Computed values

[r2SCAN meta-GGA] Ir3 Pb1 Sn2 (space group R32, #155): lowest optical-branch frequency at the BZ center (negative for an imaginary mode) = 55.76 cm⁻¹
[r²SCAN+U] Mg30 O32 V1 Y1 (space group P4/mmm, #123): average Bader charge of Y = 2.12 e, average Bader charge of Mg = 1.74 e, average Bader charge of V = 1.43 e, average Bader charge of O = -1.74 e
[HSE06 hybrid DFT] H1 Li1 O8 P2 V1 (space group P2_1, #4): magnitude of the largest V magnetic moment within atomic spheres = 0.77 Bohr magnetons
[r2SCAN meta-GGA] F1 O10 Si3 Y3 (space group P2_1/c, #14): average electron effective mass = 0.69 m_e
[DFT (PBEsol)] 6H-SiC: lowest optical-branch frequency at the BZ center (negative for an imaginary mode) = 139.7 cm⁻¹, average κ_L at 300 K = 351.7 W m⁻¹ K⁻¹, 300 K lattice thermal conductivity (LTC) transverse to the c axis = 399.0 W m⁻¹ K⁻¹, c-axis component of the lattice thermal conductivity tensor at 300 K = 257.0 W m⁻¹ K⁻¹, κ_l,avg (300 K, no isotope scattering) = 396.7 W m⁻¹ K⁻¹; vs experimental value: thermal conductivity = 5 W/(cm K) (6H), thermal conductivity = 4.9 W/(cm K), or 490 W/(m K) (6H, in the basal plane, 298 K), thermal conductivity = 273 W/(m K) (6H, single crystal, along c, 300 K, semi-insulating)
[r2SCAN meta-GGA] Gd1 Ge1 H1 Sc1 (space group I4/mmm, #139): principal EFG component V_zz at the Sc site = 3.57 ×10²¹ V/m², (V_xx − V_yy)/V_zz at the Sc site = 0.35, magnitude of the Sc quadrupole coupling constant = 19.0 MHz, frequency of the uppermost Sc NQR line = 4.01 MHz, principal EFG component V_zz at the Ge site = 2.78 ×10²¹ V/m², (V_xx − V_yy)/V_zz at the Ge site = 0.00
[r2SCAN meta-GGA] Ba1 O6 Ru1 Sb1 (space group P312, #149): ab-plane effective electron mass = 2.2 m_e, electron effective mass along c = 6.0 m_e
[DFT (PBEsol)] Nb1 Pd1 Zr2 (space group P4/mmm, #123): calculated band gap E_g = 0.00 eV
[r²SCAN+rVV10] Cs2 K1 Se4 U1 (space group P2/m, #10): mean atoms-in-molecules (AIM) basin volume for Cs = 40.1 Å³, mean atoms-in-molecules (AIM) basin volume for K = 20.9 Å³, mean atoms-in-molecules (AIM) basin volume for U = 20.6 Å³, mean atoms-in-molecules (AIM) basin volume for Se = 40.0 Å³
[r2SCAN meta-GGA] Ir1 Li1 Si1 Ti1 (space group F-43m, #216), magnesium-on-lithium substitution, on 1 of 16 sublattice sites (remark: doubtful: the moment doesn't fit the electron count, so bands are partly filled on this k-mesh): total spin magnetic moment of the cell = 0.778 Bohr magnetons, largest on-site spin moment = 0.057 Bohr magnetons
[r2SCAN meta-GGA] Cu6 S8 Sn1 W1 (space group P-4m2, #115): first-neighbor distance r(W–S) = 2.24 Å, first-neighbor distance r(Cu–S) = 2.27 Å, first-neighbor distance r(Sn–S) = 2.43 Å
[HSE06 hybrid DFT] MnSiO3 clinopyroxene: atomic volume = 11.7 Å^3/atom; vs experimental value: volume = 11.39 Å³/atom (diffraction)
[r2SCAN meta-GGA] Ca5 Cu1 Zn4 (space group P4/mmm, #123): lightness (L*) = 75, CIELAB red-green coordinate a* = 1, CIELAB b* = -4, CIELAB chroma C* = 5
[r2SCAN meta-GGA] Ca2 Fe2 N3 (space group C2/m, #12): stiffness matrix element C46 = 8.7 GPa
[r²SCAN+D3(BJ)] Br2 Lu2 Pb1 (space group R-3m, #166), at the lattice parameters of Lu2PbCl2: lowest optical-branch frequency at the BZ center (negative for an imaginary mode) = 76.23 cm⁻¹
[r2SCAN meta-GGA] Sc2CuAg3 (space group P4mm): G = 41.1 GPa, E-modulus = 109 GPa, negative ratio of transverse to axial strain = 0.32, mass density = 7.48 g/cm3, hydrostatic bulk modulus = 101 GPa, universal anisotropy index A^U = 1.9
[DFT-LDA] S2 Sb2 Sn1 Te2 (space group R3m, #160), +1.6% uniaxial strain parallel to [1-100]: strain-induced change in total energy = 1.257 meV per atom, tension-positive uniaxial stress = 0.957 GPa
[r²SCAN+rVV10] Na2ScPuSe4 (space group P2/m): energy above hull (E_hull) = 19 meV per atom, cohesive energy = 4.41 eV per atom, mass density = 5.50 g/cm3, SOC-corrected formation energy = -1.777 eV per atom
[r²SCAN+SOC] As2 S1 Se2 (space group C2/m, #12), holes (remark: The undoped crystal's own electrons and holes change the coefficient by 10 μV/K or more up to 10¹⁹ per cm³ at 900 K, and the second set's often at heavier doping and lower temperature too. Those values hang on the gap, and on giving electrons and holes the same relaxation time. r2SCAN usually makes a gap too narrow. HSE06 gives these bands a gap of 1.18 eV): Seebeck coefficient (1e+18 cm⁻³ doping, 900 K) = 168 μV/K, Seebeck coefficient (1e+19 cm⁻³ doping, 900 K) = 504 μV/K, Seebeck coefficient (1e+20 cm⁻³ doping, 900 K) = 321 μV/K, Seebeck coefficient (1e+21 cm⁻³ doping, 900 K) = 142 μV/K
[r²SCAN+rVV10] Br5 K1 Mg1 Zn1 (space group C2/c, #15): average Bader charge of K = 0.86 e, average Bader charge of Mg = 1.72 e, average Bader charge of Zn = 1.04 e, average Bader charge of Br = -0.72 e
[r2SCAN meta-GGA] NbZn3 contact on diamond(100): interface energy = 4.22 J/m2
[r²SCAN+rVV10 with HSE06 band edges] Hf1 I4 (space group C2/c, #15), zirconium-on-hafnium substitution: acceptor level (0/-) above E_v = 2.64 eV, acceptor level (0/-) below E_c = 0.22 eV
[r²SCAN+SOC] F1 Sb1 Sr1 Zn1 (space group P4/nmm, #129) (remark: The undoped crystal's own electrons and holes change the coefficient by 10 μV/K or more up to 10¹⁹ per cm³ at 300 K, up to 10²⁰ at 600 K and up to 10²⁰ at 900 K, and the second set's often at heavier doping and lower temperature too. Those values, of which some even have their sign reversed, hang on the gap, and on giving electrons and holes the same relaxation time. r2SCAN usually makes a gap too narrow. HSE06 gives these bands a gap of 0.35 eV): intrinsic a-axis thermopower at 300 K = -45 μV/K, intrinsic a-axis thermopower at 600 K = -33 μV/K, intrinsic a-axis thermopower at 900 K = -17 μV/K, intrinsic Seebeck coefficient along the c axis at 300 K = -109 μV/K, intrinsic Seebeck coefficient along the c axis at 600 K = -82 μV/K, intrinsic Seebeck coefficient along the c axis at 900 K = -58 μV/K
[r2SCAN meta-GGA] Y3IrIn5 (space group P-62m): compression modulus = 78 GPa
[r²SCAN+rVV10] film of cubic KCl(110) on tetragonal Ga2Te5(101): ideal work of separation (W_sep) = 0.28 J/m2, minimum distance across the interface d_min = 2.28 Å, dipole potential step across the interface = -1.00 eV
[PET-MAD-S 1.6 (machine-learned potential)] As3 Hf1 La1 Zn1 (space group P2_1/m, #11), -1.2% uniaxial strain parallel to [001]: atomic volume = 22.9 Å^3/atom
[r²SCAN+rVV10] C16H18Cu3N2O18P4 (space group P-1, #2): 2p orbital population per C atom (occupied states) = 2.7, DOS-weighted average of E − E_VBM over occupied C 2p states = -5.32 eV, 3p orbital population per P atom (occupied states) = 1.3, DOS-weighted average of E − E_VBM over occupied P 3p states = -5.83 eV, 2p orbital population per O atom (occupied states) = 4.9, DOS-weighted average of E − E_VBM over occupied O 2p states = -3.71 eV
[DD-RSH-CAM] SrCuSF (space group P4/nmm), S vacancy: double donor level (2+/+) above E_v = 1.18 eV, double donor level (2+/+) below E_c = 2.75 eV, donor level (+/0) above E_v = 1.34 eV, donor level (+/0) below E_c = 2.59 eV, acceptor level (0/-) above E_v = 3.55 eV, acceptor level (0/-) below E_c = 0.37 eV
[r²SCAN+U] F3 O5 V3 (space group Cc, #9): magnetic moment = 0.18 μB/atom
[r2SCAN meta-GGA] Se8 Ti4 Zr1 (space group R-3m, #166): magnetic moment = 0.09 μB/atom
[r2SCAN meta-GGA] ordered CaSn0.5Ge0.5Se2 (space group P2/m, #10), neutral selenium vacancy (next to 3 Ca, 2 Ge and 1 Sn), supercell size: 32 atoms, reference: pure elements: formation enthalpy = 2.99 eV
[r²SCAN+SOC] Ge1 Hg2 O4 (space group Fddd, #70) (remark: The undoped crystal's own electrons and holes change the coefficient by 10 μV/K or more up to 10¹⁸ per cm³ at 900 K, and the second set's often at heavier doping and lower temperature too. Those values hang on the gap, and on giving electrons and holes the same relaxation time. r2SCAN usually makes a gap too narrow. HSE06 gives these bands a gap of 2.47 eV): thermopower S (undoped, T = 900 K) = -761 μV/K